First-principles data

Q: What does HSE12s give for ScCd₂ [P6/mmm, #191]?
A: The average volume per atom is 22 Å³/atom.

Q: What does PBEsol give for VWMoPd [I4mm, #107]?
A: The average volume per atom is 15 Å³/atom.

Task: estimate the r2SCAN result for Ag₃BiTe₃ [R3̄, #148].
Answer: average volume per atom 29 Å³/atom

Q: What does SevenNet-0 (machine-learned potential) give for PtAuO2 [P2/m] (-2% uniaxial strain along [001])?
A: The average volume per atom is 15 Å³/atom.

Task: estimate the rSCAN result for double perovskite barium lutetium tantalate.
Answer: average volume per atom 15 Å³/atom

Task: estimate the r2SCAN+rVV10 result for La₂SbTe [R3̄m, #166].
Answer: average volume per atom 34 Å³/atom

Task: estimate the r2SCAN result for ThCr2Si2-type SrRh₂As₂ (+3.6% uniaxial strain along [001]).
Answer: average volume per atom 20 Å³/atom

Task: estimate the optB88-vdW result for ZnHfF₆ [R3̄, #148].
Answer: average volume per atom 13 Å³/atom

Task: estimate the PBEsol result for Zr₂Ge [I4/mcm, #140].
Answer: average volume per atom 19 Å³/atom

Task: estimate the HSE06+D3(BJ) result for krypton(II) fluoride [I4/mmm, #139] (at 4 GPa).
Answer: average volume per atom 16 Å³/atom

Task: estimate the r2SCAN result for Zr₃Co₆Si₅ [Pmmn, #59].
Answer: average volume per atom 13 Å³/atom

Task: estimate the r2SCAN+rVV10 result for TlLaGeSe4 [Pbca].
Answer: average volume per atom 28 Å³/atom
Experiment gives it a volume of 28.07 Å³/atom (175 K, diffraction).

Task: estimate the r2SCAN result for CaMgO2 [Pnma].
Answer: average volume per atom 12 Å³/atom

Task: estimate the r2SCAN result for La₄Pa₃ZrN₈ [R3̄m, #166].
Answer: average volume per atom 16 Å³/atom

Task: estimate the r2SCAN+rVV10 result for Rb2MnS3 [Cmce].
Answer: average volume per atom 29 Å³/atom

Q: What does r2SCAN+rVV10 give for C₈H₆F₃N₅O₂ [P1̄, #2]?
A: The average volume per atom is 10 Å³/atom.
As measured, C8H6F3N5O2 (P-1) has a volume of 11.22 Å³/atom (298 K, diffraction).

Task: estimate the r2SCAN result for SrAgSeF [P4/nmm].
Answer: average volume per atom 20 Å³/atom

Q: What does r2SCAN give for Ba₃La₄O₉ [R3, #146]?
A: The average volume per atom is 20 Å³/atom.

Q: What does PBEsol give for HfMoC [Fmmm, #69]?
A: The average volume per atom is 13 Å³/atom.

Task: estimate the HSEsol result for La₂NiSn₃ [Pmm2, #25].
Answer: average volume per atom 26 Å³/atom

Task: estimate the r2SCAN result for BaGeO₂(SO₄) [P1̄, #2].
Answer: average volume per atom 15 Å³/atom

Q: What does r2SCAN give for Ti₃MoGa [C2/m, #12]?
A: The average volume per atom is 16 Å³/atom.

Q: What does r2SCAN give for Ti₂NbAu [P4/mmm, #123]?
A: The average volume per atom is 17 Å³/atom.

Q: What does r2SCAN give for CoSnSi₂ [P3̄m1, #164]?
A: The average volume per atom is 16 Å³/atom.

Task: estimate the OFR2 result for Au₂Mn [I4/mmm, #139].
Answer: average volume per atom 16 Å³/atom

Task: estimate the PBEsol result for Cu₂ZnGeTe₄ [I4̄, #82].
Answer: average volume per atom 27 Å³/atom

Task: estimate the r2SCAN result for Bi3Sb2S [P-3m1].
Answer: average volume per atom 30 Å³/atom

Q: What does r2SCAN+rVV10 give for Te₇O₆F₃₀ [R3̄, #148]?
A: The average volume per atom is 13 Å³/atom.

Task: estimate the LDA result for CuBS2 [I-42d] (-0.5% uniaxial strain along [110]).
Answer: average volume per atom 13 Å³/atom

Q: What does optB86b-vdW give for CaHfPt₂Sn [I4̄m2, #119]?
A: The average volume per atom is 22 Å³/atom.

Task: estimate the PBEsol result for wurtzite cadmium monosulfide (-2% uniaxial strain along [0001]).
Answer: average volume per atom 25 Å³/atom
Experiment gives unstrained CdS (P63mc) a volume of 25.12 Å³/atom (diffraction).

Task: estimate the r2SCAN result for Rb₂MgIBr₃ [Immm, #71].
Answer: average volume per atom 38 Å³/atom